Simulation summary

Y4TaN5 in I4 by PET-OMat-S (machine-learned potential) → volume 13.8 Å³ per atom
ScAuSi in Pnma, orthorhombic by r2SCAN → formation energy -0.79 eV per atom
SrCa₂Sb₂ in P-3m1, trigonal by r2SCAN → formation energy -1.26 eV per atom
GaNbO₄ in C2/m, monoclinic, nitrogen incorporated on the oxygen sublattice, 4i site at (0.36, 0, 0.3) by r2SCAN with HSE06 band edges → emission width at 300 K (electron capture at charge 0) 0.67 eV
CaFeGe₂O₆ in C2/c, monoclinic by r2SCAN+U → electron mass (at 7° from c) 0.38 m_e, electron mass (at 7° from the normal to the bc plane) 0.42 m_e, electron mass (along b) 0.44 m_e
ErBe13 in Fm-3c by r2SCAN → interband ε2 (3 eV) 14, interband ε2 (5 eV) 12
C₆H₁₄N₈NiO₂ in P2₁/c, monoclinic by r2SCAN+rVV10 → electron density of states mass 2.2 m_e, effective density of conduction states at 300 K 8.1e+19 per cm³, distance to the next conduction band 0.01 eV, hole mass 9.9 m_e, hole density of states mass 14 m_e, effective density of valence states at 300 K 1.3e+21 per cm³
BaZn₃Sn₄O₁₂ in Im-3, cubic, antimony incorporated on the tin sublattice by r2SCAN with HSE06 band edges (remark: further charges may be stable) → transition level above valence band (+1/0) 2.95 eV, transition level below conduction band (+1/0) 0.01 eV
RbY21Ni14Si14Cl14 in P-3 by r2SCAN+rVV10 → mean surface energy of the equilibrium shape 0.25 J/m², share of the equilibrium shape on its main form of face 86 %, flatness of the equilibrium shape 10.90, elongation of the equilibrium shape 1, sphericity of the equilibrium shape 0.42
Heusler Co2FeGe in Fm-3m by vdW-DF3-opt2 → spin moment of Co 1.35 μB, spin moment of Fe 2.79 μB [experimental value: ordered moment = 2.56 μB (for Fe, 5 K, powder neutron diffraction)]
YIrF6 in R-3 by r2SCAN → field gradient Vzz (Y) -1.99 ×10²¹ V/m², field gradient's asymmetry (Y) 0.00, field gradient Vzz (F) 14.8 ×10²¹ V/m², field gradient's asymmetry (F) 0.09
LaMgRh₂ in P4/mmm, tetragonal by r2SCAN → resistivity times mean free path along worst axis 31.0 ×10⁻¹⁶ Ω m²
Pd₂Pt₃B₂ in C2/m, monoclinic by r2SCAN → width of hyperbolic range 0.00 eV, mean interband ε2 from 800 to 2500 nm 36
Mg2Au5 in C2/c by r2SCAN → mean Bader charge (Mg) 1.64 e, mean Bader charge (Au) -0.65 e
Ca8PdN4 in F-43m by r2SCAN shifted to the HSE06 gap → refractive index at long wavelengths 3.84, electronic permittivity 14.7, refractive index at 589 nm 3.61, onset of direct absorption at 1 per μm 0.38 eV, theoretical onset above band gap 0.13 eV, onset of direct absorption at 10 per μm 0.92 eV
Er₅Ni₂Te₂ in Cmcm, orthorhombic by r2SCAN → shear modulus 31.8 GPa, Young's modulus 81.9 GPa, Poisson ratio 0.29, density 9.27 g/cm³, hydrostatic bulk modulus 64.4 GPa, universal anisotropy index 0.24